[DFT (PBE)] zinc-blende AlP in F-43m, -2% uniaxial strain along [001]: calculated band gap = 1.45 eV; vs measured: unstrained AlP (F-43m): band gap 2.5 eV (4 K, excitonic edge of the indirect gap)